Calculated properties

compound, space group, case, functional, remark, result, measured
Sr2Cu2ZnO2S2, I4/mmm, -, r2SCAN, -, single-crystal elastic constant C11 180 GPa; single-crystal elastic constant C12 78.9 GPa; single-crystal elastic constant C13 51.0 GPa; single-crystal elastic constant C33 109 GPa; single-crystal elastic constant C44 44.9 GPa; single-crystal elastic constant C66 58.1 GPa, -
Bi2CuO4, I4/mmm, -, r2SCAN+U, -, occupation n_2p per O atom 5.0; occupied O 2p band centre relative to the VBM -2.73 eV, -
Al2Ge2O7, C2/c, temperature: 300, HSE06, -, "lattice thermal conductivity along the c axis at 300 K (BTE, HSE06) 12.32 W m-1 K-1", -
Sr4Pd2Au, R3m, "R3m site ordering, fraction of unlike pairs = 50%", r2SCAN, -, density ρ 5.949 g/cc; average nearest-neighbor distance 3.207 Å, -
YZrFe4, F-43m, -, r2SCAN + spin-orbit coupling, -, orbital moment of Y for a-axis magnetisation -0.004 μ_B; orbital moment of Zr for a-axis magnetisation -0.019 μ_B; orbital moment of Fe for a-axis magnetisation 0.039 μ_B, -
L21 PrAu2In, -, "(110) slab, 5.0 Å thick", LDA+U, -, electron work function 3.87 eV, -
Sb2Te3, Pnma, -, rVV10, -, formation enthalpy -0.07 eV/atom, "Sb2Te3 (R-3m): formation enthalpy -58.9 kJ/mol (at 298 K, by electromotive force measurements)"
"I-42d MgSiAs2(101) on I-42d AgInS2(101), fit 2", -, -, r2SCAN+rVV10, this method missed its lab check, valence-band offset (film minus the substrate) -0.25 eV; conduction-band offset (film minus the substrate) 0.40 eV, -